Calculated properties

Calculations on Li4Ni3FeO8 (P-1) with r2SCANh yield a theoretical bandgap of 1.52 eV. With r2SCAN+rVV10, we obtain for MgMn2As2 (P-3m1) a m*_DOS,e of 4.04 m_0, a smallest principal value of the conduction-band effective mass tensor of 1.16 m_0, a heaviest principal electron mass of 1.31 m_0, an energy separation to the next conduction band at the CBM of 0.65 eV, a hole DOS mass of 1.40 m_0 and a minimum eigenvalue of the hole effective-mass tensor of 0.30 m_0. Calculations on PHCl2 (P-1) with r2SCAN+D4 yield a volume per atom of 22.1 Å3/atom. Calculations on trigonal AlCaSiH (P3m1) (keeping the SrAlSiH lattice) with DFT (LDA) yield a theoretical bandgap of 0.20 eV. With DFT-PBE, we obtain for orthorhombic CoMnAs (Pnma) a crystal density of 8.13 g/cm³, an energy relative to the most stable decomposition products of -52 meV atom⁻¹, an energy of cohesion of 4.21 eV/atom and a density of states at the Fermi level of 0.33 per eV per atom. Calculations on cubic VBeNa2F6 (Fm-3m) with PBEsol, harmonic yield a lowest Γ-point optical phonon frequency (PBEsol, negative if imaginary) of -120 cm^-1, a PBEsol wavenumber of the highest mode at q = 0 with no LO-TO correction of 594 cm^-1, a PBEsol frequency of the softest cell-doubling mode (negative values denote imaginary modes) of -120 cm^-1, a PBEsol minimum phonon frequency ω_min (negative if imaginary, otherwise set to 0) of -120 cm^-1, a maximum phonon frequency (PBEsol) of 622 cm^-1 and a PBEsol phonon frequency of the octahedral tilting mode (imaginary shown as negative) of -120 cm^-1. Calculations on zinc-blende CuBr with DFT-HSE06 yield a volume per atom of 23.5 Å3/atom. As measured, it has a volume of 23.03 Å³/atom (diffraction). With PET-OMAD-S+D3(BJ) (machine-learned potential), we obtain for triclinic Ge3Se2S4 (P-1) a lowest zone-centre optic mode frequency (negative when imaginary) of 92.03 cm^-1. With DFT-HSE06, we obtain for tetragonal SnCdTl2S4 (I-42m) a theoretical bandgap of 1.54 eV. With DFT-r2SCAN, we obtain for D019 YAl3 (P63/mmc) a ρ(300 K) of 15.7 μΩ cm. Calculations on LaAgBi2 (P4/nmm) (wavelength: 633, thickness: 10) with DFT-r2SCAN yield a smallest principal plasma frequency ħω_p of 1.53 eV, a reflectivity at 633 nm of 49 %, a plasmonic quality factor −ε_1/ε_2 at 633 nm of 0.00, a CIELAB lightness of 77, a CIELAB red–green component of 0.00 and a b* color value (+ yellow, − blue) of -1. Calculations on LiAlTe2 (Ibam) with r2SCAN+rVV10 yield an E_f of -0.78 eV/atom. Calculations on the (11-20) surface of B2NP (R3m) (8.7 Å film) with DFT-HSE06 yield a surface IP of 5.33 eV. Calculations on tetragonal ScRbF4 (P4/mmm) with r2SCAN+rVV10 yield a magnetic moment per atom of 0.00 μ_B/atom. With DFT-PBE, we obtain for rhombohedral BiTlS2 (R-3m) a crystal density of 7.11 g/cm³, an energy relative to the most stable decomposition products of -33 meV atom⁻¹ and an energy of cohesion of 3.09 eV/atom. With DFT-HSE06, we obtain for Li3FeN2 (Ibam) a largest local moment of 3.38 μ_B and a J_s of 0.00 T. With PBE linear response, Monte Carlo, we obtain for ZrMn2Si2 (I4/mmm) (transition: Curie) a Curie temperature from linear response of 480 K. With GW (G₀W₀@r2SCAN), we obtain for ZnAl2S4 (Fd-3m) a theoretical bandgap of 3.98 eV. In the lab, ZnAl2S4 (Fd-3m) shows a band gap of 3.42 eV (spinel). Calculations on rhombohedral Ni2TaLiSb2 (R3m) with DFT-PBEsol yield an E_f of -0.43 eV/atom. With DFT-r2SCAN, we obtain for PrPdSb (P63mc) (remark: 4f levels left out) a theoretical bandgap of 0.00 eV. With DFT-PBE, we obtain for cubic Co3Fe (Fm-3m) a crystal density of 8.56 g/cm³, an energy relative to the most stable decomposition products of 61 meV atom⁻¹, an energy of cohesion of 4.97 eV/atom and a density of states at the Fermi level of 1.35 per eV per atom. With r2SCAN+U, we obtain for triclinic Ge2O7S (P1) a volume per atom of 12.6 Å3/atom. Calculations on rhombohedral MoVInO7 (R3m) with DFT-r2SCAN yield a theoretical bandgap of 3.52 eV. With DFT-HSE06, we obtain for CsMgTaO4 (Pna21) a theoretical bandgap of 5.82 eV.